HSE06 run on ZnBe2MoN4 (zinc beryllium molybdenum nitride) (Pc, no. 7) finished: calculated Eg (direct) = 3.21 eV
PBEsol run on hcp Cd, +4.5% shear strain between [0001] and [11-20] finished: lowest optical-branch frequency at the BZ center (negative for an imaginary mode) = 37.21 cm-1, EPC constant λ = 0.498, electron mean free path (EMFP) at 300 K = 14.26 nm; vs experimental value: unstrained Cd (P63/mmc): electron–phonon coupling constant = 0.38 (by McMillan's formula, inverted McMillan formula from Tc and the Debye temperature)
r2SCAN run on Eu2PdTl intermetallic (P4/mmm, no. 123) finished: theoretical density = 9.45 g/cc, E_hull (compound itself excluded from the hull) = 53 meV per atom, cohesive energy Ec = 3.20 eV/atom, N(EF) = 0.93 per eV per atom
PBEsol run on ordered ZnS0.5Te0.5 (R3m, no. 160) finished: bulk modulus K = 60 GPa
GW (G₀W₀@LDA) run on Rb2PtC2 (rubidium platinum carbide) (P-3m1, no. 164) finished: calculated E_gap = 1.57 eV
PBEsol run on face-centered cubic Pb, at 4 GPa finished: cell volume per atom = 28.0 Å^3/atom; vs experimental value: Pb (Fm-3m) at ambient pressure: volume = 30.33 Å³/atom (diffraction)
r2SCAN run on NiBaGeN (P4/nmm, no. 129) finished: formation enthalpy = -0.54 eV/atom
linear response in PBEsol run on Au2TlSb (gold thallium antimonide) (P-6m2, no. 187) finished: λe-ph = 0.55
r²SCAN, quasi-harmonic to first order run on CaAgAs (Pnma) finished: direction-averaged linear expansion coefficient αL(300 K) computed with the r2SCAN functional = 18.5 ppm/K, mode-averaged Grüneisen parameter at 300 K calculated with the r²SCAN functional = 1.94, isochoric temperature derivative of pressure at 300 K from r2SCAN = 3.58 MPa/K
PBE run on CsPaO3 (Pm-3m) finished: theoretical density = 7.75 g/cc, E_hull (compound itself excluded from the hull) = -227 meV per atom, cohesive energy Ec = 6.45 eV/atom
r2SCAN run on orthorhombic TiBaO3 finished: theoretical density = 5.95 g/cc, cohesive energy Ec = 6.46 eV/atom; vs experimental value: TiBaO3 (tetragonal, P4mm): density = 6.08 g/cm³ (293 K)
r²SCAN+rVV10 run on CoFeS2 (cobalt iron sulfide) (Pccm, no. 49) finished: maximum local magnetic moment = 2.91 Bohr magnetons, saturation magnetisation μ_0M_s = 0.00 T, Fermi-level spin polarization magnitude = 0.0 %